δ-Ni₃Sb
functional: PBEsol+DMFT at 600 K with a fixed double counting
spectral weight on magnetic ions normalised to the total at the poorer edge of the DMFT energy gap, assigned 0 if there is no gap or a broad band sets it: 0.0 %

tetragonal IrO₂ (iridium oxide) (space group P4₂/mnm, #136)
functional: PBEsol
E_f: -0.89 eV atom⁻¹
lab value: formation enthalpy = -249.4 kJ/mol

zircon-type ZrSiO₄, at 10 GPa
functional: PBEsol
modulus of rigidity (Hill average): 109.2 GPa
VRH-averaged elastic modulus E: 288.6 GPa
C11: 492.2 GPa
C12: 102.8 GPa
C13: 181.7 GPa
lab value: ZrSiO4 (zircon, I41/amd) at ambient pressure: shear modulus = 109 GPa (single crystal, 298 K, isotropic average, nonmetamict), Young's modulus = 195 GPa (298 K), C11 = 431.4 GPa (293 K, resonant ultrasound spectroscopy), C12 = 70.3 GPa, C13 = 154.2 GPa (single crystal, 298 K)

monoclinic ordered ThSe₀.₅S₂.₅ (space group Pm, #6), nanosheet, 1 layer
functional: SevenNet-l3i5+D3(BJ) (machine-learned potential)
cleavage energy Ecl: 0.32 J/m2

WC-type tantalum carbide
functional: PET-OMAD-S (machine-learned potential)
cell volume per atom: 11.3 Å³/atom
lab value: TaC (Fm-3m): volume = 11.04 Å³/atom (diffraction)

CdTe (cadmium telluride), +1.5% biaxial strain in the (001) plane, other dimensions held
functional: mBJ
calculated band gap: 1.68 eV
lab value: unstrained CdTe (F-43m): band gap = 1.47 eV (300 K)

hexagonal MnSe (manganese selenide) (space group P6₃/mmc, #194), +3.6% biaxial strain in the (11-20) plane, other dimensions held
functional: PBE
remark: not the ground state
calculated band gap: 0.00 eV
lab value: unstrained MnSe (NaCl type, Fm-3m): band gap = 2.5 eV

cubic intermetallic Ba₂Rh (space group Fm3̄m, #225), (111) surface plane
functional: PBE
surface energy per unit area: 0.32 J/m2

rhombohedral K₂HfSe₃ (potassium hafnium selenide) (space group R3̄, #148)
functional: HSE06
calculated band gap: 2.79 eV

monoclinic Li₇CuFe₂O₁₀ (lithium copper iron oxide) (space group C2, #5)
functional: r2SCAN
largest atomic magnetic moment: 2.30 Bohr magnetons
μ_0M_s: 0.00 T
energy change from FM to the most stable non-FM ordering: -11 meV per magnetic atom

monoclinic ScZr₂O₅Br (space group P2₁/m, #11)
functional: r2SCAN
high-frequency dielectric constant: 4.45

vacancy-ordered double perovskite cesium zirconium chloride
functional: r²SCAN, of the electrons alone, at long wavelengths
refractive index n: 1.674
birefringence Δn: 0.000

SnS, doped with 10^20.1 cm⁻³ Tl, grown at 700 °C with anion share 1 and 10^−2.5 bar of hydrogen, annealed at 275 °C
functional: VASP (PBEsol with hybrid band edges)
remark: hydrogen from H2 or its compound with the anion, whichever gives it the lower chemical potential
log10 of the free hole concentration p in cm⁻³: 20.15
decimal logarithm of the compensation charge density in cm⁻³: 15.8
thermodynamic supersaturation: -0.298 eV

tetragonal Ti₂Ta₇O₉ (titanium tantalum oxide) (space group P4/mmm, #123)
functional: PBE
cell volume per atom: 12.4 Å³/atom

cubic Au₂S (gold(I) sulfide) (space group Pn3̄m, #224)
functional: r2SCAN
length of lattice vector a: 5.276 Å
density ρ: 9.632 g/cm^3
mean distance to the closest neighbouring atom: 2.285 Å
shortest Au–neighbor distance in the first coordination shell: 2.285 Å
longest Au bond length in the first coordination shell: 2.285 Å
lab value: a = 5.021 Å (diffraction), density = 11 g/cm³ (cubic, 298 K)

orthorhombic NbMoSi₄ (niobium molybdenum silicide) (space group F222, #22), wavelength: 1550, thickness: 10
functional: PBEsol
smallest principal plasma frequency ħω_p: 2.26 eV
reflectance R at λ = 1550 nm: 43 %
−ε1/ε2 at 1550 nm: 0.00
CIE L*: 78
a* (+ red, − green): -2
b*: 2